Calculated properties

| crystal | space group | system | functional | remark | formation energy [eV atom⁻¹] | experimental value |
|---|---|---|---|---|---|---|
| cubic Al1 Pd1 Rh1 Zn1 | F-43m | - | PET-OMAD-S (machine-learned potential) | - | -0.8 | - |
| tetragonal Cl3 K2 Na1 | I4/mmm | - | DFT-r2SCAN | - | -2.2 | - |
| trigonal O6 Pt2 Zn1 | P-31m | - | DFT-r2SCAN | - | -0.7 | - |
| Mg4La4BiSb3O2 | Amm2 | - | DFT-r2SCAN | - | -1.5 | - |
| tetragonal Ag1 Ga1 S2 | P-4m2 | - | SevenNet-0+D3(BJ) (machine-learned potential) | - | -0.6 | Ag1 Ga1 S2 (I-42d): formation enthalpy -302.8 kJ/mol, or -0.7846 eV/atom (298 K, EMF) |
| rhombohedral Cl8 In3 K3 Mg1 | R-3m | - | r²SCAN+rVV10 | - | -1.7 | - |
| BaRu2Si2 | I4/mmm | - | DFT-r2SCAN | - | -0.7 | - |
| CoGa2O4 | P4122 | - | r²SCAN+U | - | -1.9 | - |
| orthorhombic Ga2 In1 Sb3 | C222_1 | - | AM05 | doubtful: it includes the strain energy of another functional's geometry | -0.1 | - |
| monoclinic B1 S3 Tl3 | P2_1/m | - | DFT-r2SCAN | - | -0.5 | - |
| rhombohedral Br8 Ge1 In6 | R-3 | - | r²SCAN+rVV10 | - | -0.7 | - |
| TaNbAs2P2 | Cm | - | AM05 | doubtful: it includes the strain energy of another functional's geometry | -0.6 | - |
| TiVI6 | P-31m | - | r²SCAN+U+rVV10 | - | -0.8 | - |
| trigonal C1 Si1 Sn1 | P-3m1 | - | MACE-MPA-0 (machine-learned potential) | - | 0.4 | - |
| V2AlC | R3m | - | DFT (LDA) | doubtful: it includes the strain energy of another functional's geometry | -0.6 | V2AlC (P63/mmc): formation enthalpy -188.3 kJ/mol (298 K, from measured equilibrium temperature) |
| monoclinic H1 O1 S1 Y1 | P2_1/m | - | DFT-r2SCAN | - | -2.3 | - |
| tetragonal Ag1 Bi1 Na2 S4 | I-4 | - | LAK | doubtful: it includes the strain energy of another functional's geometry | -0.6 | - |
| tetragonal B2 Co1 Hf2 Ru5 | P4/mbm | - | DFT-r2SCAN | - | -0.6 | - |
| Mg2ZnGa3 | Cm | - | DFT-r2SCAN | - | -0.1 | - |
| tetragonal Ca1 Si1 Sr1 | P4_2/mmc | - | DFT-r2SCAN | - | -0.5 | - |
| orthorhombic N2 Sr4 Te1 | Cmcm | - | r²SCAN+rVV10 | - | -1.1 | - |
| tetragonal F4 In2 Mg1 | P4_2/mbc | - | r²SCAN+rVV10 | - | -2.7 | - |
| tetragonal Pt1 Rh1 Sc1 Y1 | P4mm | - | DFT (LDA) | doubtful: it includes the strain energy of another functional's geometry | -1.1 | - |
| orthorhombic O4 Sc2 Y1 | Pmc2_1 | non-spin-polarized | DFT-r2SCAN | - | -3.6 | - |